Experimental results

## HoRh (Pm-3m, Z = 1, diffraction)
Experimental results
cell volume: 38.51 Å³, or 19.26 Å³ per atom

## KBH4 (cubic, F-43m, Z = 4)
Experimental results
cell volume: 304.6 Å³, or 12.69 Å³ per atom

## SrNi2As2 (ThCr2Si2-type collapsed tetragonal, I4/mmm, Z = 2, single crystal, 300 K, single-crystal XRD)
Experimental results
cell volume: 176.1 Å³, or 17.61 Å³ per atom

## AlCu (C2/m, Z = 10, diffraction)
Experimental results
cell volume: 280.6 Å³, or 14.03 Å³ per atom

## Sc2S3O12 (R-3c, hexagonal axes, 102 atoms per cell, diffraction)
Experimental results
cell volume: 1475 Å³, or 14.46 Å³ per atom

## C5H5FS (P-1, Z = 4, 296 K, diffraction)
Experimental results
cell volume: 519.3 Å³, or 10.82 Å³ per atom

## GaH7C3S2 (P-1, 26 atoms per cell, 180 K, diffraction)
Experimental results
cell volume: 300.6 Å³, or 11.56 Å³ per atom

## CeSi2Ir2 (I4/mmm, Z = 2, diffraction)
Experimental results
cell volume: 170 Å³, or 17.00 Å³ per atom